| Compound | Symmetry | Case | Method | Remark | Calculated band gap [eV] | measured |
|---|---|---|---|---|---|---|
| TlTcCl₄ | P1̄ | - | r²SCAN+rVV10 | - | 1.22 | - |
| LuMn₂Sb₂ | P3̄m1 | - | r²SCAN+SOC | - | 0.00 | - |
| TlCuSe | P4/nmm | - | HSE06 hybrid DFT | - | 0.39 | TlCuSe (P4/nmm): band gap 0.56 eV (polycrystal, doped, Arrhenius fit of Hall carrier density) |
| CrTc2O8 | C2/m | - | HSE06 hybrid DFT | - | 0.00 | - |
| PdPbI₆ | R3̄m | -0.75% biaxial strain parallel to (0001) | HSE06 hybrid DFT | - | 0.00 | - |
| Nb5Ge3 | I4/mcm | - | HSE06 hybrid DFT | - | 0.00 | band gap 0 eV (a metal, no gap) |
| ordered Hf₀.₅Ti₀.₅O₂ | I4₁/amd | - | HSE06 hybrid DFT | - | 5.24 | Hf0.5Ti0.5O2 (orthorhombic, Pbcn): optical gap 3.42 eV (film, annealed, indirect allowed transition, XPS Hf:Ti 0.38:0.62, optical absorption) |
| Al₂GeSe | I4̄2d | - | GW (G₀W₀@r²SCAN) | - | 2.11 | - |
| Sr5Se4S | I4/mmm | - | HSE06 hybrid DFT | - | 3.09 | - |
| Ba₂LaCu₃O₇ | Pmmm | - | HSE06 hybrid DFT | - | 0.00 | - |
| Nb₃HfCN₃ | P4mm | - | r2SCAN meta-GGA | - | 0.00 | - |
| MnBiS₂ | C2/m | - | DFT (PBEsol) | - | 0.00 | - |
| ScZr₂Zn | Cm | - | r2SCAN meta-GGA | - | 0.00 | - |
| Na₃Y₃HfS₈ | R3̄m | - | r2SCAN meta-GGA | - | 2.35 | - |
| Cs₄CeSm₃S₈ | R3̄m | - | HSE06 hybrid DFT | 4f levels left out | 2.70 | - |
| K₂BiAuCl₆ | P1 | - | HSE06 hybrid DFT | - | 4.25 | - |
| BeCdSe₂ | Pmn2₁ | - | r²SCAN+SOC | - | 1.93 | - |
| Pd₄Cu₂B | C2/m | - | r2SCAN meta-GGA | - | 0.00 | - |
| Ba₂Nb₂O₇ | C2/m | - | HSE06 hybrid DFT | - | 5.81 | - |
| Pt₃In | I4/mmm | ε = +2.4% along [110], all other strain components zero | HSE03 | - | 0.00 | unstrained Pt3In (Cu3Au type, Pm-3m): band gap 0 eV (a metal, no gap) |
| FeSnSe₂O₆ | P1 | - | r²SCAN+U+rVV10 | - | 2.03 | - |
| RbTaOI3Br | P1 | - | HSE06+D3(BJ) | - | 1.78 | - |
| MnCr₂O₈ | P3̄ | - | r²SCAN+U+rVV10 | - | 1.75 | - |
| TaMoN(1 1 0) surface | P4/nmm | 6.5 Å thick film | HSE12s | - | 0.00 | - |